First-principles data

At the HSE06 level, CdLa2BaS5 (space group I4/mcm, no. 140) shows a computed minimum direct band gap of 2.064 eV.

According to r2SCAN, Al5Gd3O12 (space group Ia-3d, no. 230) has a nearest-neighbour Al–O distance of 1.77 Å and a nearest-neighbour Gd–O distance of 2.34 Å.

At the HSE06 level, the AlN/GaN(0001) heterostructure with an interfacial N atom replaced by S (2.85×10¹⁴ cm⁻²) shows an E(N site, bulk GaN) − E(main interface site) of 0.00 eV, an energy difference ΔE when replacing N in the fourth GaN atomic layer, measured from the main interface site of 0.00 eV, a relative energy (N site in the 2nd atomic layer of GaN vs. main interface site) of 0.07 eV and an E(N site, bulk AlN) − E(main interface site) of 0.56 eV.

According to r2SCAN+D3(BJ), a P_{N} center in perovskite ZrLaNO2 (site fraction 1/8) (remark: doubtful: the cell isn't fully relaxed) has a computed largest eigenvalue gap in the neighborhood of the Fermi level of 1.911 eV and a computed energy gap between occupied and unoccupied states of 1.911 eV. In the lab, undoped ZrLaNO2 (Pnma) shows a band gap of 2.8 eV.

According to r2SCAN+rVV10, orthorhombic Bi2O2S(110) on top of rhombohedral Sb2Te3(0001) has a W_sep of 0.28 J/m2, a shortest nearest-neighbor distance across the interface of 3.30 Å and an interfacial dipole energy of -0.05 eV.

According to r2SCAN+rVV10 with HSE06 band edges, a hexagonal La(0001) contact on cubic GaAs(110) (remark: this method failed a lab check: a barrier's change between two metals on one substrate) has a Schottky barrier height for electrons of 0.54 eV and a Schottky barrier height for holes of 0.77 eV.

According to r2SCAN, La4Ir2Zn (space group Cm) has a La 5d PDOS at E_F (states/eV/La atom) of 0.84, a La 4f PDOS at E_F (states/eV/La atom) of 0.079, an Ir 5d PDOS at E_F (states/eV/Ir atom) of 0.18 and a Zn 3d PDOS at E_F (states/eV/Zn atom) of 0.008.

According to r2SCAN+rVV10, BiZnBa2P (space group P21/m, no. 11) (temperature: 300 K) has a frequency at which the normalised accumulated lattice thermal conductivity for 100 nm crystallites reaches 50% of 40 cm-1 and a frequency at which the normalised accumulated lattice thermal conductivity for 100 nm crystallites reaches 90% of 96 cm-1.

According to r2SCAN0, cubic TaKO3 has a computed minimum direct band gap of 5.235 eV. In the lab, TaKO3 (Pm-3m) shows a smallest direct gap of 4.15 eV (295 K, spectroscopic ellipsometry).

At the r2SCAN+rVV10 level, PuLiCsCl4 (space group P21/m, no. 11) shows a ΔH_f of -2.25 eV atom⁻¹.

According to r2SCAN+rVV10, orthorhombic CsCuO(100) on top of HfO2(001) (Pbca) has a W_sep of 1.02 J/m2, a shortest nearest-neighbor distance across the interface of 2.16 Å and an interfacial dipole energy of -3.01 eV.

According to HSE06, Ag3AuLa2 (space group Pmm2, no. 25) (P = 2 GPa) has a frequency of the lowest Γ-point optical mode (negative values denote imaginary frequencies) of 52.93 cm-1.

At the r2SCAN level, MoNiAs (space group Pnma) shows a μ_0M_s of 0.24 T and a spin polarization at the Fermi level of 8 %.

At the r2SCAN level, NbCuAuZn (space group P4mm) shows an imaginary dielectric function ε_2 (interband only) at 0.5 eV of 60, an imaginary dielectric function ε_2 (interband only) at 0.75 eV of 41, an imaginary dielectric function ε_2 (interband only) at 1 eV of 46, an imaginary dielectric function ε_2 (interband only) at 1.25 eV of 25, an imaginary dielectric function ε_2 (interband only) at 1.5 eV of 15 and an imaginary dielectric function ε_2 (interband only) at 2 eV of 13.

At the r2SCAN level, Ir3Zn5 (space group I4/mmm) shows a DOS(E_F) (with SOC) of 0.26 per eV per atom and a SOC-corrected cohesive energy of 3.52 eV atom⁻¹.

At the r2SCAN level, MoNbZr (space group I4mm, no. 107) shows a bulk resistivity times mean free path along the axis where the product is largest of 13.7 ×10⁻¹⁶ Ω m².

According to r2SCAN+U + spin-orbit coupling, NiSrTeO6 (space group P312, no. 149) (remark: The holes are so heavy that they may hop rather than move in bands, which the calculation assumes) has an undoped a-axis Seebeck coefficient at 900 K of -610 μV/K and a S_c (undoped, 900 K) of 193 μV/K.

At the r2SCAN level, LaAgSn (space group P-6m2) shows an interband ε_2 averaged over 800–2500 nm of 20.

According to r2SCAN, GaHfSc2 (space group P4/mmm, no. 123) has a density of states at the Fermi level of 0.86 per eV per atom.

According to r2SCAN, a NiSi2 contact on BeTe(001) has an interface energy per unit area of 0.353 J/m2.

At the r2SCAN level, Al2NiLa3O9 (space group P-3m1, no. 164) shows a T_Curie of 195 K, a mean-field transition temperature T_MF of 345 K, a θ_CW of 345 K and a spin wave (SW) bandwidth W_SW of 274 meV.

At the r2SCAN+rVV10 with HSE06 band edges level, a Li_{Zn} center in Zn2CdTe3 (space group Cc, no. 9) (Wyckoff site 4a, x = 0.0, y = 0.25, z = 0.5) shows a (0/-) acceptor level above the valence band of 0.06 eV and a (0/-) acceptor level below the conduction band of 1.96 eV.

According to r2SCAN, FrKF2 (space group R-3m) (-1.2% biaxial strain in the (0001) plane) has a frequency of the lowest Γ-point optical mode (negative values denote imaginary frequencies) of 66.77 cm-1, an average ε_∞ of 2.284, an isotropically averaged refractive index n(λ → ∞) of 1.511 and a birefringence Δn (n_e − n_o) of -0.034.

At the HSE06 level, Sn4Cu2La3 (space group C2/m, no. 12) (under biaxial strain of -2% in the (100) plane) shows a DOS within ~0.2 eV of E_F of 0.329 states/eV per atom, an energy relative to the unstrained structure of 11.06 meV atom⁻¹ and an average in-plane normal stress (+ tensile, − compressive) of -3.433 GPa.

According to r2SCAN + spin-orbit coupling, meisserite (Na5UO2(HSO4)(SO4)3·H2O) has a valence-band spin splitting of 0.00 meV, a valence-band spin-splitting constant of 0.00 eV Å, a conduction-electron spin splitting of 0.00 meV and a coefficient α of the linear-in-k spin splitting in the conduction band of 0.00 eV Å.

At the HSE06 level, Cs2NaSmCl6 (space group Fm-3m) shows an optical permittivity ε_opt of 2.65, a real part of the refractive index of 1.63, a linear birefringence of 0.000, a sub-bandgap reflectance of 0.057 and an electronic polarizability of 26.3 Å³ per formula unit.

According to RPA+ on HSE06's orbitals, Hf migration by the interstitial mechanism in Al2O3 (corundum, charge +2) (remark: this method missed its lab check) has a migration barrier along [0 0 1] of 2.88 eV.

At the r2SCAN level, Li2AgIn8 (space group P4/mmm) shows a real part of the dielectric constant at a wavelength of 633 nm of -31 and an imaginary relative permittivity (2nk) at 633 nm of 18.

At the r2SCAN level, kotulskite (PdTe) (space group P63/mmc) shows a Pd 4d PDOS at E_F (states/eV/Pd atom) of 0.35, a Te 5s PDOS at E_F (states/eV/Te atom) of 0.049 and a Te 5p PDOS at E_F (states/eV/Te atom) of 0.59.

According to r2SCAN, V2TiC3 (space group C2/m, no. 12) has a 11 component of the elastic stiffness tensor in Voigt notation of 589 GPa, a 12 component of the elastic stiffness tensor in Voigt notation of 149 GPa, a 13 component of the elastic stiffness tensor in Voigt notation of 166 GPa, a 22 component of the elastic stiffness tensor in Voigt notation of 591 GPa, a 23 component of the elastic stiffness tensor in Voigt notation of 166 GPa and a 33 component of the elastic stiffness tensor in Voigt notation of 575 GPa.

According to r2SCAN+rVV10, La3AgGeTe7 (space group P63) (at 300 K) has a κ_L along a in a single 100 nm grain of 0.72 W/m·K, a grain-interior phonon thermal conductivity parallel to b at 100 nm grain size of 0.72 W/m·K and a c-axis κ_ph within one 100 nm crystallite of 0.89 W/m·K.

At the r2SCAN level, Ga on As's site next to S on As's site in zinc-blende GaAs (space group F-43m) shows an E_bind ((Ga_{As}–S_{As})^+ formed from Ga_{As}^0 + S_{As}^+, positive if bound) of 0.16 eV, an E_bind ((Ga_{As}–S_{As})^0 formed from Ga_{As}^- + S_{As}^+, positive if bound) of 0.37 eV and an E_bind ((Ga_{As}–S_{As})^- formed from Ga_{As}^2- + S_{As}^+, positive if bound) of 0.59 eV.